With r2SCAN, we obtain for a substitutional Os impurity at the Ru site in rhombohedral PdRuF6 (R-3) (1 out of 4) (remark: doubtful: the cells may be in different spin or electronic states, so their differences needn't come from the stated change) a D(E) averaged from about 0.4 eV below to about 0.4 eV above E_F of 0.418 states/eV per atom, a degree of spin polarisation around E_F of -43.19 % and a net spin magnetic moment per cell of 4.001 μB.
With rev-vdW-DF2, we obtain for Zn substituting for Al (next to 4 Al, 2 Ir and 6 Pt) in IrPt2Al3 (Fmmm) (1 in 12) a D(E) averaged from about 0.4 eV below to about 0.4 eV above E_F of 0.229 states/eV per atom.
With BEEF-vdW, we obtain for Sr4NiCo3 (Pmm2) a D(E) averaged from about 0.4 eV below to about 0.4 eV above E_F of 1.014 states/eV per atom, a degree of spin polarisation around E_F of -48.14 % and a largest single-site spin moment (m_max) of 1.046 μB.
With r2SCAN, we obtain for trigonal CVMo (P3m1) (1/1 superlattice) a D(E) averaged from about 0.4 eV below to about 0.4 eV above E_F of 0.478 states/eV per atom.
Calculations on Ti substituting for Zr (site 1 of 2) in Hf3Zr4TaN8 (R-3m) (1 in 8) with r2SCAN+SOC yield a D(E) averaged from about 0.4 eV below to about 0.4 eV above E_F of 0.336 states/eV per atom.
Calculations on monoclinic W2Mo2NbCrC6 (Cm) (biaxial ε_∥ = -1.2%, (001) plane) with LAK yield a D(E) averaged from about 0.4 eV below to about 0.4 eV above E_F of 0.324 states/eV per atom.
With r2SCAN, we obtain for MgRuO4 (Pnc2) (-0.8% biaxial strain in the (001) plane) a D(E) averaged from about 0.4 eV below to about 0.4 eV above E_F of 0.635 states/eV per atom, a strain energy per atom of -0.102 meV per atom and a mean in-plane normal stress in the tension-positive convention of -0.308 GPa.
Calculations on triclinic MoAsP (P1) with TASK yield a D(E) averaged from about 0.4 eV below to about 0.4 eV above E_F of 0.173 states/eV per atom.
With LDA, we obtain for MnCu2Al Heusler alloy a D(E) averaged from about 0.4 eV below to about 0.4 eV above E_F of 0.417 states/eV per atom, a degree of spin polarisation around E_F of -15.91 % and a largest single-site spin moment (m_max) of 3.039 μB. Experiment gives it an ordered moment of 3.7 μB (for Mn, 77 K, neutron diffraction).
Calculations on rhombohedral Ir2CoGa4 (R-3m) with PBEsol yield a D(E) averaged from about 0.4 eV below to about 0.4 eV above E_F of 0.569 states/eV per atom.
With GAM, we obtain for orthorhombic CaNiPt2Al2 (Cmmm) a D(E) averaged from about 0.4 eV below to about 0.4 eV above E_F of 0.365 states/eV per atom, a Voigt–Reuss–Hill shear modulus of 73.99 GPa, an aggregate Young's modulus Y (VRH) of 183.7 GPa, a highest zone-center phonon frequency of the computed cell of 382.6 cm⁻¹, a mixing energy relative to CaNi3Al2 and CaPt3Al2 in the P6/mmm structure of -36.08 meV per atom and a VRH Poisson's ratio of 0.241.
With PBEsol, we obtain for orthorhombic La6Ag5Al (Cmmm) a D(E) averaged from about 0.4 eV below to about 0.4 eV above E_F of 1.020 states/eV per atom, a Voigt–Reuss–Hill shear modulus of 12.99 GPa, an aggregate Young's modulus Y (VRH) of 36.19 GPa, a VRH Poisson's ratio of 0.393, a longitudinal sound speed in the polycrystalline material of 3.172 km/s and a polycrystalline transverse sound velocity of 1.332 km/s.